1. Nb2Se3 in P3m1: rVV10 average volume per atom 21.0 Å3/atom; vs observed: Nb2Se3 (P21/m): volume = 20.02 Å³/atom (diffraction)
2. CaMo2O5(SeO3)2 in P-1: r²SCAN+rVV10 average volume per atom 13.9 Å3/atom